r²SCAN predicts that tetragonal La2FeAuC in P4/mmm, No. 123 has a ΔH_f of -0.4 eV per atom.
r2SCAN+rVV10 gives hexagonal CsYSe2 in P63/mmc, No. 194 a ΔH_f of -2.0 eV per atom.
GGA-PBEsol gives β-strontium disilicide a ΔH_f of -0.4 eV per atom. When SrSi2 (I41/amd) is measured, the formation enthalpy is -120.9 kJ/mol, or -0.4177 eV/atom (298 K, Knudsen effusion mass spectrometry and weight loss).
GGA-PBEsol gives tetragonal BaLaS2F in P4/nmm, No. 129 a ΔH_f of -2.6 eV per atom.
r2SCAN+rVV10 gives cubic Eu3SbBr3 in Pm-3m, No. 221 a ΔH_f of -1.9 eV per atom.
r²SCAN predicts that tetragonal PtPd4Zn5 in P4/mmm, No. 123 has a ΔH_f of -0.6 eV per atom.
r²SCAN gives tetragonal MgSc2Rh in P4/mmm, No. 123 a ΔH_f of -0.6 eV per atom.
OFR2 gives trigonal Pb3Ge3S2Se4 in P-3m1, No. 164 a ΔH_f of -0.4 eV per atom.
r²SCAN predicts that CuTi2O5 in C2/c has a ΔH_f of -2.6 eV per atom.
mBEEF predicts that tetragonal NbRu3Ge2 in P4/mmm, No. 123 (remark: doubtful: it includes the strain energy of another functional's geometry) has a ΔH_f of -0.4 eV per atom.
GGA-PBEsol gives orthorhombic CsAu2F3 in Immm, No. 71 a ΔH_f of -1.0 eV per atom.
LDA gives monoclinic SbB3P3As in Cm, No. 8 (remark: doubtful: it includes the strain energy of another functional's geometry) a ΔH_f of 0.2 eV per atom.
HSE predicts that tetragonal Au2PdSn in I-4m2, No. 119 (remark: doubtful: it includes the strain energy of another functional's geometry) has a ΔH_f of -0.3 eV per atom.
GGA-PBEsol gives tetragonal InBSb2 in P-4m2, No. 115 a ΔH_f of 0.4 eV per atom.
r2SCAN+rVV10 gives rhombohedral LiMg4Pd4GeSb3 in R3m, No. 160 a ΔH_f of -0.6 eV per atom.
r²SCAN gives CaPd3P2 in C2/m a ΔH_f of -0.9 eV per atom.
r²SCAN predicts that RuRhAl in Cmcm has a ΔH_f of -0.3 eV per atom.
GGA-PBE gives D019 yttrium trialuminide a ΔH_f of -0.4 eV per atom. Experiment gives it a formation enthalpy of -185.6 kJ/mol (Calvet calorimetry).
r²SCAN gives orthorhombic Ti2Pd in Cmcm, No. 63 a ΔH_f of -0.4 eV per atom.
r²SCAN predicts that Mn4Fe3Al2 in P-1 has a ΔH_f of -0.1 eV per atom.
r²SCAN predicts that orthorhombic Ta6MoRh in Cmmm, No. 65 has a ΔH_f of -0.2 eV per atom.
GGA-PBEsol predicts that Sc5Al3 in P4/mmm has a ΔH_f of -0.4 eV per atom.
r²SCAN gives hexagonal InCr3Te3 in P63/m, No. 176 a ΔH_f of -0.3 eV per atom.
r²SCAN predicts that NbFeAs in P-62m (remark: not the ground state; doubtful: it relaxed to a cell whose proportions differ from the given one's by over 8%) has a ΔH_f of -0.4 eV per atom.